Calculated properties

a hybrid's calculation of manganese's light (HSE06 ΔSCF on r2SCAN+U's structure, scaled to measurement) gives barium magnesium tantalate (P-3m1, no. 164) an E_em(Mn²⁺) of 1.81 eV.
a hybrid's calculation of manganese's light (HSE06 ΔSCF on r2SCAN+U's structure, scaled to measurement) gives CNGS (CNGS) an E_em(Mn²⁺) of 2.087 eV.
a hybrid's calculation of manganese's light (HSE06 ΔSCF on r2SCAN+U's structure, scaled to measurement) predicts that Mg27Te16Se7S4 (R3m) has an E_em(Mn²⁺) of 2.29 eV.
a hybrid's calculation of manganese's light (HSE06 ΔSCF on r2SCAN+U's structure, scaled to measurement) gives Zn3BeSe4 (P-43m) an E_em(Mn²⁺) of 2.077 eV.
a hybrid's calculation of manganese's light (HSE06 ΔSCF on r2SCAN+U's structure, scaled to measurement) gives ScZnLiO3 (Pnma, no. 62) an E_em(Mn²⁺) of 1.56 eV.
a hybrid's calculation of manganese's light (HSE06 ΔSCF on r2SCAN+U's structure, scaled to measurement) gives garnet-type Zn3Ca3Te2O12 an E_em(Mn²⁺) of 2.22 eV.
a hybrid's calculation of manganese's light (HSE06 ΔSCF on r2SCAN+U's structure, scaled to measurement) predicts that Hg2Mg10B18O39 (P3m1, no. 156) has an E_em(Mn²⁺) of 2.32 eV.
a hybrid's calculation of manganese's light (HSE06 ΔSCF on r2SCAN+U's structure, scaled to measurement) gives InCdBr3 (Pnma, no. 62) an E_em(Mn²⁺) of 1.966 eV.
a hybrid's calculation of manganese's light (HSE06 ΔSCF on r2SCAN+U's structure, scaled to measurement) gives BiMg2O6P (Cmcm, no. 63) an E_em(Mn²⁺) of 1.588 eV.
a hybrid's calculation of manganese's light (HSE06 ΔSCF on r2SCAN+U's structure, scaled to measurement) predicts that Mg2HfS4 (Pnma) has an E_em(Mn²⁺) of 1.391 eV.
a hybrid's calculation of manganese's light (HSE06 ΔSCF on r2SCAN+U's structure, scaled to measurement) gives Zn5SCl4 (I4_1/a, no. 88) an E_em(Mn²⁺) of 2.21 eV.
a hybrid's calculation of manganese's light (HSE06 ΔSCF on r2SCAN+U's structure, scaled to measurement) predicts that Ga2YLaCa2O8 (Pmc2_1, no. 26) has an E_em(Mn²⁺) of 2.09 eV.